GeSb2Se5 [No. 12] / r2SCAN+rVV10 / volume: 28 Å³ per atom
CaSc3Pd8 [R3m] / r2SCAN / volume: 18 Å³ per atom
bcc Al / OFR2 / volume: 16 Å³ per atom [experimental value: Al (Fm-3m): volume = 16.60 Å³/atom (diffraction)]
Co5Pt7 [No. 8] / r2SCAN / volume: 14 Å³ per atom